Simulation summary

La12Ni2Ir5 [C2/m, #12], iridium-193 Mössbauer spectra | r²SCAN | mean isomer shift against Ir metal: 2.98 mm/s
Hg2GeO4 [Fddd, #70], p-type conduction | HSE06 with spin–orbit coupling | Seebeck coefficient at 900 K (doping 1e+18 per cm³): 856 μV/K | Seebeck coefficient at 900 K (doping 1e+19 per cm³): 658 μV/K | Seebeck coefficient at 900 K (doping 1e+20 per cm³): 459 μV/K | Seebeck coefficient at 900 K (doping 1e+21 per cm³): 261 μV/K
ordered Mg0.75Cd0.25O [Pmmm, #47], p-type conduction | HSE06 with spin–orbit coupling | highest power factor over relaxation time (300 K): 10 ×10¹⁰ W/(m K² s) | highest power factor over relaxation time (600 K): 25 ×10¹⁰ W/(m K² s) | highest power factor over relaxation time (900 K): 46 ×10¹⁰ W/(m K² s)
Hf2Pd [Fd-3m, #227], neutral native Pd interstitial (Pd_i), 24-atom supercell, Hf-rich conditions | GGA-PBEsol | defect formation energy: 1.5 eV
Zn2PN3 [Cmc2_1, #36], single point on the r2SCAN geometry | HISS | calculated band gap: 5.1 eV [observed: band gap 3.8 eV (powder, 295 K, diffuse reflectance)]
Ta4Ti2C3 [P3m1] | r²SCAN+SOC | energy of formation: -0.7 eV per atom
CdI2-type nickel dioxide, Ni vacancy (V_Ni) | r²SCAN+rVV10 with HSE06 band edges (remark: further charges may be stable) | transition level above valence band (+1/0): 1.37 eV | transition level below conduction band (+1/0): 1.11 eV | transition level above valence band (0/-1): 1.72 eV | transition level below conduction band (0/-1): 0.76 eV | transition level above valence band (-1/-2): 2.18 eV | transition level below conduction band (-1/-2): 0.30 eV
Sc4FeAl3 [P4/mmm, #123] | r²SCAN | density of states within about 0.2 eV of the Fermi level: 0.305 states/eV per atom